cubic BN, biaxially strained by +1% in the (111) plane, cell otherwise fixed by GW (G0W0@PBE) → theoretical smallest direct gap 10.82 eV [measured: BN (hexagonal (layered), P63/mmc): smallest direct gap 6.42 eV (film, 300 K, photocurrent excitation spectroscopy)]